First-principles data

| formula | space group | case | experiment | functional | cell volume per atom [Å3/atom] |
|---|---|---|---|---|---|
| zinc-blende gallium(III) phosphide | - | - | volume = 20.24 Å³/atom (diffraction) | PBEsol | 20.1 |
| Fe₂MnF₉ | P4/mmm | - | - | PBE | 14.7 |
| SrP₂O₃N₂ | Pmn2₁ | - | - | PBE | 14.1 |
| LiMn2CrO6 | R3 | - | - | r2SCAN+U | 9.3 |
| ordered Ga₀.₅Al₀.₅P | P3m1 | - | - | PBE | 20.9 |
| CoTe6Br3 | R-3c | - | - | PBE | 34.6 |
| ZrTaC₂ | I4₁/amd | - | - | r2SCAN | 12.0 |
| VTa₂TiC₂ | Pm | - | - | PET-MAD-S 1.6 (machine-learned potential) | 12.9 |
| palladium dibromide | Pnnm | - | PdBr2 (C2/c): volume = 27.39 Å³/atom (diffraction) | r2SCAN | 29.6 |
| CsSe₃Cl | P2 | - | - | r2SCAN | 36.3 |
| Zn₂Ru₂Th | I4/mmm | - | - | r2SCAN | 18.3 |
| 4H-zinc(II) sulfide | - | - | volume = 19.81 Å³/atom (4-layer polytype, diffraction) | PBE+D3 | 19.6 |
| Be₂PtRu | Fm-3m | - | - | PBEsol | 10.8 |
| yttrium(III) hydroxide | R3c | - | Y(OH)3 (P63/m): volume = 8.59 Å³/atom (diffraction) | PBE | 11.5 |
| CaCN2 | R-3m | at 2 GPa | CaCN2 (R-3m) at ambient pressure: volume = 14.54 Å³/atom (diffraction) | r2SCAN | 14.2 |
| Ga₉Ni₇ | R3 | - | - | PBE | 13.2 |
| CuSi₂P₃ | Imm2 | - | - | r2SCAN | 17.9 |
| ordered Sc₀.₇₅Al₀.₂₅N | I4/mmm | (001) in-plane biaxial strain of -0.5% | - | PBEsol | 10.5 |
| boron nitride | F-43m | -3% uniaxial strain parallel to [110] | unstrained BN (F-43m): volume = 5.91 Å³/atom (diffraction) | PBE | 5.8 |
| SnPdMg | Pnma | - | - | r2SCAN | 19.6 |
| Fe₃Na₂O₆ | C2/m | - | - | r2SCAN+U | 11.5 |
| Ti3O2N2H | P-3m1 | - | - | PBE | 9.3 |
| VTaTe | P4/nmm | spin polarisation off | - | r2SCAN+rVV10 | 20.1 |
| Sn₃In₄Rh₈Mg₃ | Cmmm | - | - | r2SCAN | 16.9 |